| Crystal | Space group | Case | experiment | Method | Remark | Cell volume per atom [Å³/atom] |
|---|---|---|---|---|---|---|
| K2TlCl3 | Immm, No. 71 | - | - | r2SCAN | - | 31.9 |
| MoCr5 | C2/m, No. 12 | - | - | HSEsol | - | 11.6 |
| ZrP2O6F2 | P-3m1, No. 164 | - | - | SevenNet-l3i5+D3(BJ) (machine-learned potential) | - | 14.3 |
| TlSe-type InGaSe2 | - | - | - | HSEsol+SOC | - | 24.8 |
| MoPt3 | P6_3/mmc, No. 194 | - | - | HSE06 | - | 15.0 |
| gittinsite (CaZrSi2O7) | - | - | volume 12.38 Å³/atom (diffraction) | r2SCAN | - | 12.4 |
| UMo4Al8 | I4/mmm, No. 139 | - | - | r2SCAN | doubtful: the cell isn't fully relaxed | 16.9 |
| HfTi3Se8 | C2/m, No. 12 | biaxial ε∥ = +0.75%, (001) plane | - | r2SCAN | - | 22.9 |
| La6MgCo2 | Immm, No. 71 | - | - | r2SCAN | - | 29.4 |
| Y2MgAl | Fm-3m, No. 225 | - | - | r2SCAN | - | 25.0 |
| TiSb3P | Pm, No. 6 | uniaxially strained by +1% along [010] | - | HSE06 | - | 23.7 |
| Sr2Ca(AsO4)2 | R-3m, No. 166 | - | - | r2SCAN | - | 13.5 |
| ZnIn2SiN4 | I-42m, No. 121 | - | - | r2SCAN | - | 12.7 |
| CdAlAsO | Pca2_1, No. 29 | - | - | MACE-MPA-0+D3(BJ) (machine-learned potential) | - | 18.8 |
| Ti5S8 | C2/m | - | - | r2SCAN | - | 18.1 |
| MgCd2ZnTe4 | R3m, No. 160 | R3m chemical order, 20% hetero-pairs | - | HSE06 | - | 33.3 |
| Y2Mn2O5 | I4/mmm | - | - | r²SCAN+U | - | 16.0 |
| YFeO3 orthoferrite | - | - | volume 11.19 Å³/atom (diffraction) | PET-OMat-S (machine-learned potential) | - | 11.6 |
| VWGe4 | C2/m | -1.6% biaxial strain in the (100) plane | - | PBEsol | - | 14.3 |
| AsSeBr | P2_1/m, No. 11 | - | - | rVV10 | - | 27.3 |
| CsTbCdSe3 | Cmcm, No. 63 | - | volume 31.23 Å³/atom (153 K, diffraction) | vdW-DF2 | - | 34.7 |
| SrSnGeO5 | C2/c, No. 15 | - | - | HSE06 | - | 13.6 |
| Ba2Mg4AgSn3 | P-4m2, No. 115 | - | - | r2SCAN | - | 28.7 |
| Zr4FeRh | P4/mcc, No. 124 | - | - | r2SCAN | - | 19.5 |
| Pd6GeBi | P4/mmm, No. 123 | - | - | r2SCAN | - | 16.0 |
| Cr2SbS2 | P2_1/m, No. 11 | - | - | r2SCAN | - | 19.9 |
| Y2Ni4AlGe3 | P-4m2, No. 115 | - | - | r2SCAN | - | 15.7 |
| ZrAu3Zn2 | P-3m1, No. 164 | - | - | r2SCAN | - | 17.2 |
| ScMo5 | Cmmm, No. 65 | - | - | HSE06 | - | 16.0 |
| BaTi2P2 | I4/mmm, No. 139 | - | - | LDA | - | 20.6 |
| B5P3As2 | C2 | - | - | PET-MAD-S 1.6 (machine-learned potential) | - | 12.4 |
| Sr2MnNbO6 | Fm-3m, No. 225 | relaxed from Fm-3m | - | SOGGA | doubtful | 11.6 |